Simulation summary

Compound  Space group  Case  Method  Remark  Result  expt.
InCdBiBr$_{2}$Cl$_{4}$  C2  -  PET-OMAD-S (machine-learned potential)  -  compression modulus 18 GPa  -
SrBPO5  P3121  -  DFT (r2SCAN)  -  formation enthalpy -2.91 eV/atom  -
BiGaCrO$_{6}$  P4$_{2}$nm  -  DFT (r2SCAN)  -  in-plane (ab) hole effective mass 6.7 m_0  -
InSb (100) on trigonal La$_{2}$O$_{3}$ (0001)  -  -  r²SCAN+rVV10  -  work per unit area to separate the interface into two free surfaces 0.566 J/m2; d$_{min}$ (film–substrate) 2.17 Å; interface dipole (ID) 0.866 eV  -
KAlSnPbO$_{6}$  R3  -  hybrid DFT (HSE06)  -  calculated band gap 1.63 eV  -
chalcopyrite cadmium silicon arsenide  -  -  r²SCAN with spin–orbit coupling  -  intrinsic σ/τ along the a axis at 600 K 8e-05 ×10¹⁸ per Ω m s; intrinsic σ/τ along the a axis at 900 K 0.0055 ×10¹⁸ per Ω m s; σ$_{cc}$/τ at zero doping and T = 600 K 9.7e-05 ×10¹⁸ per Ω m s; σ$_{cc}$/τ at zero doping and T = 900 K 0.0061 ×10¹⁸ per Ω m s  -
ordered Mg$_{0.5}$Zn$_{0.5}$MoO$_{4}$  P2  -  DFT (LDA)  -  formation enthalpy -2.56 eV/atom  -
YbPuRu2  R-3m  -  DFT (r2SCAN)  -  bare conduction-electron plasma energy E$_{p}$ 3.83 eV; lowest unscreened intraband plasma energy over electric-field directions 3.69 eV; lowest bulk plasmon energy 16.14 eV; solar absorptance of an opaque sample 43 %; T$_{lum}$ (film thickness 10 nm) 20 %; spectral width of the indefinite-permittivity range 0.00 eV  -
BiPS$_{4}$ (bismuth thiophosphate)  Ibca  Bi vacancy (V$_{Bi}$), Wyckoff position 8e (0, 0.25, 0.36), at the chemical potential limit most favorable to the defect  r²SCAN+rVV10 with HSE06 band edges  further charges may be stable  defect formation energy at mid-gap 1.25 eV  -
tetragonal Fe3B  I-4  (100) surface, ending in Fe over B  DFT (r2SCAN)  -  tensile surface stress τ averaged over in-plane directions 2.1 N/m  -
Sr$_{3}$Cu$_{4}$Al$_{2}$  C2/m  -  DFT (r2SCAN)  -  resistivity–mean free path product along the worst axis 59.6 ×10⁻¹⁶ Ω m²  -
KLi$_{2}$BO$_{3}$  Pnma  -  hybrid DFT (HSE06)  -  high-frequency dielectric constant 2.36; refraction index 1.54; birefringence 0.043; normal-incidence reflectance below the band gap 0.045; electronic contribution to the polarizability 6.06 Å³ per formula unit  -
AgZn2AlO4  I-42m  at 300 K  DFT (r2SCAN)  -  median MFP of heat-carrying phonons 13 nm; median speed of heat-carrying phonons 2.0 km s⁻¹; median τ$_{ph}$ (heat carriers) 7.4 ps  -
CaY$_{2}$Zr$_{3}$N$_{6}$  C2/m  -  DFT (r2SCAN)  -  T$_{lum}$ (film thickness 10 nm) 92 %; spectral width of the indefinite-permittivity range 0.00 eV; interband ε$_{2}$ averaged over 800–2500 nm 2.4  -
I-42d CuPN2(110) on P-3m1 ZrSe2(0001)  -  -  r²SCAN+rVV10 with HSE06 band edges  -  valence band discontinuity ΔE$_{v}$ (positive if higher in CuPN$_{2}$) -0.44 eV; conduction band discontinuity ΔE$_{c}$ (positive if higher in CuPN$_{2}$) 2.00 eV  -
Na$_{3}$Ir$_{2}$O$_{6}$  R$\bar{3}$  -  DFT (r2SCAN)  -  energy above the hull (EAH) 74 meV per atom; E$_{coh}$ per atom 4.39 eV/atom; density 6.33 g cm⁻³; ΔE$_{f}$ with SOC -1.264 eV/atom  -
Mo$_{2}$Ru$_{2}$CoIrSi$_{6}$  Fmm2  -  optB86b-vdW  -  near-Fermi-level density of states (DOS, window half-width ≈ 0.4 eV) 0.451 states/eV per atom  -
delafossite copper indium oxide  -  uniaxial [11$\bar{2}$0] strain of +1.5%  DFT (r2SCAN)  -  volume per atom 13.8 Å³/atom  unstrained CuInO2 (R-3m): volume 13.60 Å³/atom (diffraction)
Ca6PtAg  Amm2  +2.25% uniaxial strain along [010], other dimensions held  DFT-PBEsol  -  near-Fermi-level density of states (DOS, window half-width ≈ 0.2 eV) 0.761 states/eV per atom; strain energy per atom 2.076 meV per atom; uniaxial stress (tension positive) 0.974 GPa  -
danburite (CaSi$_{2}$B$_{2}$O$_{8}$)  -  -  DFT (r2SCAN)  -  formation enthalpy -2.99 eV/atom  -
K$_{2}$LiScI$_{2}$Br$_{4}$  I4/m  under biaxial strain of -0.75% in the (110) plane  PET-OMAD-S (machine-learned potential)  -  strain energy per atom 0.389 meV per atom; direction-averaged in-plane stress σ$_{ip}$ (positive for tension) -0.275 GPa  -
layered perovskite BaLa$_{2}$In$_{2}$O$_{7}$  -  substitutional F on the O site (F$_{O}$), Wyckoff site 8j, x = 0.31, y = 0.31, z = 0.29, optimal growth conditions for forming the defect  r²SCAN with HSE06 band edges  -  defect formation energy at mid-gap 0.09 eV  -
Ga$_{2}$AlAsSb$_{2}$  Pm  -  DFT (r2SCAN)  -  a 7.341 Å; cell parameter along the b axis 4.238 Å; lattice parameter c 10.37 Å  -
Ni₂W(CN)₈  #140  (211) slab, C termination above N, C and C, from the bulk band edges  hybrid DFT (HSE06)  -  surface electron affinity χ 3.71 eV  -